r²SCAN run on Ti-Co-Be compound TiCoBe₂ (#139) finished: largest atomic moment = 1.07 μB, magnetisation = 0.00 T, size of the spin polarisation at Fermi level = 0.00 %, lead of parallel spins over the best other order = -36.7 meV per magnetic atom
r²SCAN run on SrRu2O4 (I41/amd) finished: largest atomic moment = 1.25 μB, magnetisation = 0.46 T
r²SCAN run on GaTiV₂N₂ (gallium titanium vanadium nitride) (#156) finished: largest atomic moment = 0.96 μB, magnetisation = 0.00 T, size of the spin polarisation at Fermi level = 0.00 %, lead of parallel spins over the best other order = -17 meV per magnetic atom
r2SCAN+U run on Fe₂Ga₂VO₈ (iron gallium vanadium oxide) (#11) finished: largest atomic moment = 3.96 μB, magnetisation = 0.00 T, lead of parallel spins over the best other order = -87 meV per magnetic atom
r²SCAN run on Cu₂Au₄O₃ (copper gold oxide) (#166) finished: largest atomic moment = 0.72 μB, magnetisation = 0.00 T, size of the spin polarisation at Fermi level = 0.00 %, lead of parallel spins over the best other order = -16 meV per magnetic atom
r²SCAN run on Li-Co-Ni compound LiCo₂Ni (#71) finished: largest atomic moment = 1.98 μB, magnetisation = 1.06 T, size of the spin polarisation at Fermi level = 61 %, lead of parallel spins over the best other order = 72 meV per magnetic atom
r²SCAN run on Zr-Co-Ni compound Zr₅Co₄Ni (#123) finished: largest atomic moment = 1.54 μB, magnetisation = 0.00 T, size of the spin polarisation at Fermi level = 0.00 %, lead of parallel spins over the best other order = -7 meV per magnetic atom
r²SCAN run on Bi2FeO6 (P-1) finished: largest atomic moment = 1.21 μB, magnetisation = 0.00 T, lead of parallel spins over the best other order = -12 meV per magnetic atom
r2SCAN+rVV10 run on Mg₃VN₂Se₂ (#7) (remark: the magnetic order is undecided) finished: largest atomic moment = 1.42 μB, size of the spin polarisation at Fermi level = 98 %
PBEsol run on Cr₂GaN (chromium gallium nitride) (#194) finished: largest atomic moment = 1.01 μB, magnetisation = 0.00 T, size of the spin polarisation at Fermi level = 0.00 %, lead of parallel spins over the best other order = -27 meV per magnetic atom [experiment: ordered moment 1.56 μB (for Cr, 6 K, neutron powder diffraction)]
r²SCAN run on Tm-Fe-Co compound Tm₂FeCo₂ (#71) (remark: 4f moments left out) finished: largest atomic moment = 2.75 μB, magnetisation = 0.00 T, size of the spin polarisation at Fermi level = 0.00 %, lead of parallel spins over the best other order = -40 meV per magnetic atom
r²SCAN run on Co-Cu compound CoCu₃ (#166) (remark: the magnetic order is undecided) finished: largest atomic moment = 1.95 μB, magnetisation = 0.00 T, size of the spin polarisation at Fermi level = 0.00 %, lead of parallel spins over the best other order = -2 meV per magnetic atom